Task: estimate the DFT (r2SCAN) result for LiMg4RhF12 (space group I41md).
Answer: volume per atom 10.9 A^3/atom

Task: estimate the hybrid DFT (HSE06) result for LaRh2Zn4 (space group I4/mmm).
Answer: volume per atom 16.5 A^3/atom

Q: What does r2SCAN+U+rVV10 give for Cs2TiBr4 (space group I4/mmm)?
A: The volume per atom is 36.7 A^3/atom.

Task: estimate the r2SCAN+U result for Ti21W2O48 (space group Amm2).
Answer: volume per atom 10.7 A^3/atom

Task: estimate the r2SCAN+rVV10 result for InGa2PaCl8 (space group P2/m).
Answer: volume per atom 30.9 A^3/atom

Task: estimate the DFT (r2SCAN) result for Ag11Mg11Fe3AlO3F39 (space group P3).
Answer: volume per atom 11.7 A^3/atom

Task: estimate the DFT (r2SCAN) result for TiMnRu2 (space group P4/mmm).
Answer: volume per atom 13.9 A^3/atom

Q: What does PET-OMAD-S (machine-learned potential) give for K2SrTa2O7 (space group I4/mmm) (at 3 GPa)?
A: The volume per atom is 13.9 A^3/atom.
Measurements on K2SrTa2O7 (I4/mmm) at ambient pressure find a volume of 14.42 Å³/atom (diffraction).

Task: estimate the DFT (r2SCAN) result for Sr2AgGe2Si (space group Fmmm).
Answer: volume per atom 24.8 A^3/atom

Task: estimate the DFT (PBEsol) result for niggliite (PtSn).
Answer: volume per atom 20.0 A^3/atom
Experiment gives PtSn (P63/mmc) a volume of 19.78 Å³/atom (diffraction).

Q: What does PET-OMAD-S (machine-learned potential) give for LuWO4 (space group P2/c) (at 15 GPa)?
A: The volume per atom is 10.8 A^3/atom.

Q: What does DFT (r2SCAN) give for Cu3Te2 (space group P21/m)?
A: The volume per atom is 19.9 A^3/atom.